First-principles data

Task: estimate the DFT-r2SCAN result for TiHfSSe3 in P3m1 (remark: doubtful: it includes the strain energy of another functional's geometry).
Answer: formation energy -1.49 eV per atom

Q: What does DFT-r2SCAN give for BaNiHfS3 in P21/m?
A: The formation energy is -1.70 eV per atom.

Task: estimate the r2SCAN+rVV10 result for CsHg2AuBr8 in P-1.
Answer: formation energy -0.66 eV per atom

Q: What does DFT-HSE06 give for NdZn3P3 in P63/mmc?
A: The formation energy is -0.73 eV per atom.

Q: What does HSE06+D3 give for alpha-PdSn2?
A: The formation energy is -0.52 eV per atom.
When it is measured, the formation enthalpy is -150 kJ/mol (at 300 K, by direct drop calorimetry).

Task: estimate the r2SCAN+rVV10 result for GeSc2HfO6 in P-6m2 (remark: doubtful: it includes the strain energy of another functional's geometry).
Answer: formation energy -3.04 eV per atom

Q: What does DFT-r2SCAN give for BaCo2P2 in I4/mmm?
A: The formation energy is -0.86 eV per atom.

Task: estimate the r2SCAN+U result for LaNiO3 in I4/mcm.
Answer: formation energy -2.48 eV per atom

Q: What does DFT-r2SCAN give for CsCrN2 in Fd-3m?
A: The formation energy is -0.57 eV per atom.

Task: estimate the r2SCAN+U result for Tl5Np2Cl12 in P1.
Answer: formation energy -1.61 eV per atom

Q: What does DFT-HSE06 give for SnSiO4 in I41/amd?
A: The formation energy is -2.13 eV per atom.

Q: What does DFT-r2SCAN give for Na2LiAlAs2 in Ibam?
A: The formation energy is -0.76 eV per atom.

Q: What does DFT-r2SCAN give for ScPtAl in P63/mmc?
A: The formation energy is -1.16 eV per atom.

Q: What does r2SCAN+rVV10 give for RbKMoS4 in P21/m?
A: The formation energy is -1.12 eV per atom.

Q: What does DFT-r2SCAN give for TiNbSn2 in Pm?
A: The formation energy is -0.24 eV per atom.

Task: estimate the DFT-r2SCAN result for TlAg2BiCl6 in R-3.
Answer: formation energy -0.94 eV per atom

Q: What does DFT-r2SCAN give for La2Pt3ZnGa4 in P-4m2?
A: The formation energy is -0.96 eV per atom.

Q: What does DFT-PBEsol give for BaAl2ZrO6 in P4/mmm?
A: The formation energy is -3.02 eV per atom.

Task: estimate the r2SCAN+rVV10 result for Eu(NH3)2Cl2 in C2/m.
Answer: formation energy -1.04 eV per atom

Q: What does r2SCAN+rVV10 give for Y4Cu2AuSb8 in I-42m?
A: The formation energy is -0.75 eV per atom.

Q: What does DFT-r2SCAN give for Pd6CuGa2 in P42/mnm?
A: The formation energy is -0.47 eV per atom.

Q: What does DFT-r2SCAN give for NiPdO2 in R-3m?
A: The formation energy is -0.90 eV per atom.

Q: What does DFT-r2SCAN give for Rb4NaHg3F12 in Im-3m?
A: The formation energy is -2.27 eV per atom.

Task: estimate the HSE06+D3 result for CHBNF3 in Pnma.
Answer: formation energy -1.60 eV per atom

Q: What does DFT-r2SCAN give for Co2FePb in Fm-3m?
A: The formation energy is 0.27 eV per atom.

Task: estimate the DFT-r2SCAN result for CsMnRu2O8 in P-1.
Answer: formation energy -1.28 eV per atom

Task: estimate the MACE-MPA-0+D3(BJ) (machine-learned potential) result for C2CdN2S2 in P21/c.
Answer: formation energy 0.04 eV per atom
As measured, C2CdN2S2 (phase not stated) has a formation enthalpy of 12.43 kcal/mol (298 K).

Task: estimate the DFT (LDA) result for Mn3PtAs in P-4m2.
Answer: formation energy 0.47 eV per atom

Q: What does DFT (LDA) give for Cd3Pb4S3Se4 in R3m (remark: doubtful: it includes the strain energy of another functional's geometry)?
A: The formation energy is -0.60 eV per atom.

Task: estimate the DFT-r2SCAN result for Cr2Fe5 in I4/mmm.
Answer: formation energy 0.08 eV per atom

Task: estimate the rVV10 result for Sb4O2S2TeSe in Cm.
Answer: formation energy -0.64 eV per atom

Task: estimate the DFT-PBEsol result for Sr4MgSe5 in R-3m.
Answer: formation energy -1.89 eV per atom